Calculated properties

1. Li$_4$Zn$_4$AsP$_3$ in P$\bar{4}$3m: PET-OMAD-S (machine-learned potential) linear CTE α$_{avg}$ (300 K) 15.68 ppm/K, mean Gruneisen parameter ⟨γ⟩ (300 K) 1.308, C$_p$ at 300 K 268.3 J/(mol K), entropy S at T = 298.15 K 311.8 J/(mol K)
2. L1₂-ordered AgPt$_3$: PBEsol linear CTE α$_{avg}$ (300 K) 9.347 ppm/K, mean Gruneisen parameter ⟨γ⟩ (300 K) 2.522, C$_p$ at 300 K 100.76 J/(mol K), entropy S at T = 298.15 K 157.32 J/(mol K)
3. zinc-blende GaAs in F-43m, at 6 GPa: PET-OMAD-S (machine-learned potential) linear CTE α$_{avg}$ (300 K) 3.082 ppm/K, mean Gruneisen parameter ⟨γ⟩ (300 K) 0.471, C$_p$ at 300 K 46.04 J/(mol K), entropy S at T = 298.15 K 65.46 J/(mol K) [expt.: GaAs (F-43m): linear thermal expansion coefficient = 5.8 10⁻⁶/K (undoped); GaAs (F-43m) at ambient pressure: Grüneisen parameter = 0.75 (high-temperature value, thermal expansion), standard entropy = 62.17 J/(mol K) (298 K); GaAs (zincblende, F-43m) at ambient pressure: heat capacity = 50.6 J/(mol K) (300 K)]
4. Na$_4$H$_3$Cl in Pm$\bar{3}$m: PBEsol (remark: doubtful) linear CTE α$_{avg}$ (300 K) 50.43 ppm/K, mean Gruneisen parameter ⟨γ⟩ (300 K) 1.890, C$_p$ at 300 K 174.96 J/(mol K), entropy S at T = 298.15 K 220.32 J/(mol K)
5. MgZn$_3$Te$_4$ (magnesium zinc telluride) in P$\bar{4}$3m: PBEsol linear CTE α$_{avg}$ (300 K) 6.921 ppm/K, mean Gruneisen parameter ⟨γ⟩ (300 K) 0.719, C$_p$ at 300 K 191.84 J/(mol K), entropy S at T = 298.15 K 324.08 J/(mol K)
6. NaCl-type LiI: PBEsol linear CTE α$_{avg}$ (300 K) 45.53 ppm/K, mean Gruneisen parameter ⟨γ⟩ (300 K) 2.011, C$_p$ at 300 K 51.74 J/(mol K), entropy S at T = 298.15 K 82.70 J/(mol K) [expt.: linear thermal expansion coefficient = 58 10⁻⁶/K (273 K), Grüneisen parameter = 2.19 (NaCl structure, from thermal data), heat capacity = 51 J/(mol K) (298.15 K, evaluated compilation), standard entropy = 86.78 J/(mol K) (298.15 K)]
7. Si$_4$GeC$_3$ in P$\bar{4}$3m: PBEsol linear CTE α$_{avg}$ (300 K) 3.095 ppm/K, mean Gruneisen parameter ⟨γ⟩ (300 K) 0.666, C$_p$ at 300 K 136.96 J/(mol K), entropy S at T = 298.15 K 110.64 J/(mol K)
8. Ag3Pb in Pm-3m: PET-OMAD-S (machine-learned potential) linear CTE α$_{avg}$ (300 K) 23.49 ppm/K, mean Gruneisen parameter ⟨γ⟩ (300 K) 2.570, C$_p$ at 300 K 103.76 J/(mol K), entropy S at T = 298.15 K 201.76 J/(mol K)
9. Sr3CaZn2N4 in Amm2: PBEsol linear CTE α$_{avg}$ (300 K) 12.77 ppm/K, mean Gruneisen parameter ⟨γ⟩ (300 K) 1.419, C$_p$ at 300 K 218.3 J/(mol K), entropy S at T = 298.15 K 276.0 J/(mol K)
10. Ba2SrAl3Si3H3 in R3: PBEsol linear CTE α$_{avg}$ (300 K) 11.95 ppm/K, mean Gruneisen parameter ⟨γ⟩ (300 K) 1.148, C$_p$ at 300 K 222.7 J/(mol K), entropy S at T = 298.15 K 278.6 J/(mol K)
11. rock-salt LiCl in Fm-3m: PET-OMAD-S (machine-learned potential) linear CTE α$_{avg}$ (300 K) 46.59 ppm/K, mean Gruneisen parameter ⟨γ⟩ (300 K) 2.072, C$_p$ at 300 K 49.94 J/(mol K), entropy S at T = 298.15 K 58.06 J/(mol K) [expt.: linear thermal expansion coefficient = 43.8 10⁻⁶/K (293 K), Grüneisen parameter = 1.821 (rock salt, 295 K, from measured expansion, bulk modulus and Cp, ultrasonic pulse), heat capacity = 48 J/(mol K) (298.15 K, evaluated compilation), standard entropy = 59.3 J/(mol K) (powder, 298.15 K, low-temperature calorimetry)]
12. CsCl-type CaPd: PET-OMAD-S (machine-learned potential) linear CTE α$_{avg}$ (300 K) 18.72 ppm/K, mean Gruneisen parameter ⟨γ⟩ (300 K) 1.747, C$_p$ at 300 K 49.58 J/(mol K), entropy S at T = 298.15 K 84.68 J/(mol K)
13. NaCl-type KBr: PET-OMAD-S (machine-learned potential) linear CTE α$_{avg}$ (300 K) 42.27 ppm/K, mean Gruneisen parameter ⟨γ⟩ (300 K) 1.631, C$_p$ at 300 K 52.14 J/(mol K), entropy S at T = 298.15 K 97.68 J/(mol K) [expt.: linear thermal expansion coefficient = 43 10⁻⁶/K (293 to 333 K), Grüneisen parameter = 1.45, heat capacity = 50.4 J/(mol K) (NaCl structure, 298 K, zero-pressure intercept of linear fit), standard entropy = 95.9 J/(mol K) (cubic, 298 K)]
14. body-centered cubic Na: PBE (remark: doubtful) linear CTE α$_{avg}$ (300 K) 55.29 ppm/K, mean Gruneisen parameter ⟨γ⟩ (300 K) 1.148, C$_p$ at 300 K 26.29 J/(mol K), entropy S at T = 298.15 K 48.74 J/(mol K) [expt.: linear thermal expansion coefficient = 71 10⁻⁶/K (bcc, 293 to 373 K), Grüneisen parameter = 1.3, heat capacity = 28 J/(mol K) (273 to 373 K, mean over 0-100 C), standard entropy = 51.2 J/(mol K) (298 K)]
15. fcc Ti: PBEsol linear CTE α$_{avg}$ (300 K) 8.010 ppm/K, mean Gruneisen parameter ⟨γ⟩ (300 K) 1.110, C$_p$ at 300 K 25.05 J/(mol K), entropy S at T = 298.15 K 34.75 J/(mol K) [expt.: Ti (P63/mmc): Grüneisen parameter = 1.25; Ti (hcp, P63/mmc): linear thermal expansion coefficient = 8.5 10⁻⁶/K (298 K); Ti (hexagonal, P63/mmc): standard entropy = 30.7 J/(mol K) (298 K); Ti (phase not stated): heat capacity = 25 J/(mol K) (293 K, listed as c_v)]
16. ZrTi3N4 in Pm-3m: PET-OMAD-S (machine-learned potential) linear CTE α$_{avg}$ (300 K) 7.337 ppm/K, mean Gruneisen parameter ⟨γ⟩ (300 K) 1.768, C$_p$ at 300 K 152.96 J/(mol K), entropy S at T = 298.15 K 134.32 J/(mol K)